r²SCAN run on tetragonal intermetallic V4WRu5 [P4/mmm] finished: d_NN(V–Ru) = 2.51 angstrom, d_NN(W–Ru) = 2.81 angstrom
r²SCAN run on tetragonal intermetallic WCoRu2 [P4/mmm] finished: Im ε_inter at ħω = 0.5 eV = 85, Im ε_inter at ħω = 0.75 eV = 58, Im ε_inter at ħω = 1 eV = 55, Im ε_inter at ħω = 1.25 eV = 62, Im ε_inter at ħω = 1.5 eV = 61, Im ε_inter at ħω = 2 eV = 49
BLYP run on cubic intermetallic LiTiIrSn [F-43m] finished: c44 = 63.46 GPa, Hill-averaged Poisson ratio = 0.331, longitudinal sound velocity v_l (polycrystalline) = 4.603 km s⁻¹, aggregate shear-wave velocity V_S = 2.312 km s⁻¹, Θ_D (elastic) = 303.4 K
r²SCAN run on tetragonal copper mercury tin telluride Cu2HgSnTe4 [I-42m] finished: lowest zone-center optical phonon frequency (negative if imaginary) = 36.23 1/cm, phonon thermal conductivity along the c-axis at 300 K = 2.098 W/m·K, Tr(κ_L)/3 at 300 K with zero isotopic mass variance = 2.524 W/m·K; vs expt.: thermal conductivity = 1.1 W/(m K) (295 K, less the electrons' part, lattice part)
r²SCAN run on orthorhombic niobium manganese boride NbMnB2 [Pnma] finished: smallest boron–boron separation d_min = 1.81 angstrom, d_NN(Mn–B) = 2.08 angstrom, d_NN(Nb–B) = 2.42 angstrom
r²SCAN run on tetragonal calcium silver germanide CaAg2Ge2 [I4/mmm], +2% strain along the [110] axis, no transverse cell relaxation finished: lowest zone-center optical phonon frequency (negative if imaginary) = 57.68 1/cm
HSE run on trigonal cesium sodium platinum fluoride CsNaPtF6 [P312] finished: calculated E_g^dir = 5.11 eV, calculated band gap with SOC = 4.77 eV, calculated direct gap E_g,dir with spin-orbit coupling included = 4.80 eV
GGA-PBEsol run on monoclinic barium lanthanum sulfide Ba3LaS4 [P2/c], neutral barium monovacancy (site 2 of 3), 32-site supercell, all Δμ = 0 relative to the elemental phases finished: energy of formation = 2.58 eV